Q: What does r2SCAN+rVV10 give for K2NpO4 (potassium neptunium oxide) [I4/mmm]?
A: The heat of formation is -2.74 eV atom⁻¹.
In experiments on K2NpO4 (phase not stated), the formation enthalpy is -1784.3 kJ/mol (298.15 K).

Task: estimate the DFT-HSE06 result for the (1 0 -1) surface plane of GaS2 (gallium sulfide) [P-1] (terminated by S over Ga, from the bulk band edges).
Answer: CBM depth below vacuum 4.30 eV

Q: What does DFT-HSE06 give for ScAlN2 [P4/mmm] (-2.4% biaxial strain in the (001) plane)?
A: The calculated electronic band gap is 1.71 eV.

Task: estimate the DFT-r2SCAN result for Nb14CoB30 (niobium cobalt boride) [P6/mmm].
Answer: rigidity modulus 210 GPa and tensile modulus 507 GPa

Task: estimate the DFT-HSE06 result for SiMoO5 [C2/c].
Answer: average bond length from Mo to its 6 closest atoms 1.883 angstrom

Task: estimate the DFT-r2SCAN result for Zn3MoO6 [R3].
Answer: crystal density 5.82 g/cm^3, energy above the lowest-energy combination of other phases 118 meV per atom and cohesive energy (E_coh) 4.44 eV atom⁻¹

Task: estimate the r2SCAN+U result for MnO2 [Fd-3m] (at 300 K).
Answer: 50% thermal conductivity accumulation frequency at 100 nm grain size 136 cm⁻¹ and 90% thermal conductivity accumulation frequency at 100 nm grain size 328 cm⁻¹

Q: What does DFT-r2SCAN give for Li4TiIrO6 (lithium titanium iridium oxide) [C2]?
A: The site-resolved magnetic moment (Ir) is 0.47 μ_B.

Q: What does PBE0 give for a P(Si)-F(O) pair in hafnium(IV) silicate (HfSiO4) [I41/amd]?
A: The (2+/0) thermodynamic transition level above the valence band edge is 4.22 eV and the (0/4−) thermodynamic transition level above the valence band edge is 6.64 eV.

Task: estimate the r2SCAN+U result for CuMnO3 [P-1] (at 600 K).
Answer: lattice thermal conductivity κL in the a direction 7.4 W m⁻¹ K⁻¹, κL along b 7.2 W m⁻¹ K⁻¹ and κph ∥ c 6.7 W m⁻¹ K⁻¹

Q: What does DFT-r2SCAN give for LiSb3O8 [C2/c]?
A: The bulk elastic modulus is 138 GPa.

Q: What does DFT-r2SCAN give for hafnium(IV) oxide (HfO2) [Pbca] (at 600 K)?
A: The κL ∥ a (within one 100 nm grain) is 4.9 W m⁻¹ K⁻¹, the intragrain lattice thermal conductivity along b for a grain size of 100 nm is 4.5 W m⁻¹ K⁻¹ and the lattice thermal conductivity κL of an individual 100 nm crystallite along the c axis is 3.6 W m⁻¹ K⁻¹.

Q: What does DFT-r2SCAN give for Ca2Cu2SbP [P-6m2]?
A: The imaginary dielectric function ε2 (interband only) at 0.5 eV is 0.05, the imaginary dielectric function ε2 (interband only) at 0.75 eV is 0.15, the imaginary dielectric function ε2 (interband only) at 1 eV is 0.26, the imaginary dielectric function ε2 (interband only) at 1.25 eV is 0.48, the imaginary dielectric function ε2 (interband only) at 1.5 eV is 0.94 and the imaginary dielectric function ε2 (interband only) at 2 eV is 17.

Task: estimate the r2SCAN+rVV10 result for neutral V(La) in anti-Th3P4-type La4Bi3 (La-rich).
Answer: E_form 1.67 eV

Q: What does DFT-r2SCAN give for intermetallic CaPdSn6 [Amm2]?
A: The N_3d(EF) of Ca in states/(eV·Ca atom) is 0.31, the N_4d(EF) of Pd in states/(eV·Pd atom) is 0.18, the N_5s(EF) of Sn in states/(eV·Sn atom) is 0.067 and the N_5p(EF) of Sn in states/(eV·Sn atom) is 0.38.

Q: What does r2SCAN+U give for CuMg30CrO32 (copper magnesium chromium oxide) [P4/mmm]?
A: The electron effective mass for density of states calculations is 12 mₑ, the effective density of states for electrons at T = 300 K is 1.1e+21 cm⁻³, the CB1–CB2 separation within the CBM spin channel is 0.28 eV, the energy separation to the opposite-spin conduction band minimum is 0.79 eV, the mdh* is 11 mₑ and the valence-band effective DOS at 300 K is 9.8e+20 cm⁻³.

Task: estimate the GW (G0W0@r2SCAN) result for CdCl2-type nickelous iodide.
Answer: calculated electronic band gap 2.16 eV
In experiments on it, the band gap is 1.58 eV (7 K, photocurrent spectroscopy).

Q: What does DFT-r2SCAN give for intermetallic PdPt2Cu [P4/mmm]?
A: The site-resolved magnetic moment (Pd) is 0.18 μ_B, the site-resolved magnetic moment (Pt) is 0.13 μ_B and the site-resolved magnetic moment (Cu) is 0.05 μ_B.

Task: estimate the DFT-r2SCAN result for Ta5Ge (tantalum germanide) [Cmmm].
Answer: bare plasma frequency ωpl 3.50 eV, vF,rms 3.78 ×10⁵ m/s, bulk resistivity × electron mean free path 16.4 ×10⁻¹⁶ Ω m², smallest intraband plasma frequency 2.95 eV, Drude plasma energy (maximum over directions) 4.17 eV and ρλ product along the best axis 11.9 ×10⁻¹⁶ Ω m²

Q: What does optB86b-vdW give for HfZrS6 [Pm]?
A: The crystal density is 4.67 g/cm^3 and the energy above the lowest-energy combination of other phases is 0 meV per atom.

Task: estimate the DFT-r2SCAN result for Li4Sc3AlSe8 (lithium scandium aluminum selenide) [R-3m].
Answer: heat of formation -1.65 eV atom⁻¹

Q: What does DFT-r2SCAN give for hemimorphite (Zn4Si2O7(OH)2·H2O)?
A: The highest longitudinal-optic (LO) polar mode frequency is 3727 cm⁻¹.

Task: estimate the DFT-r2SCAN result for Ti3Nb3Ge4 (titanium niobium germanide) [Amm2].
Answer: imaginary dielectric function ε2 (interband only) at 3 eV 15 and imaginary dielectric function ε2 (interband only) at 5 eV 11

Task: estimate the DFT-r2SCAN result for Tl3Zn2SnF9 (thallium zinc tin fluoride) [P-3m1].
Answer: electron effective mass for density of states calculations 2.6 mₑ, effective density of states for electrons at T = 300 K 1.1e+20 cm⁻³, energy offset of the second conduction band from the first 0.00 eV, hole effective mass mp* 2.3 mₑ, mdh* 3.4 mₑ and valence-band effective DOS at 300 K 1.5e+20 cm⁻³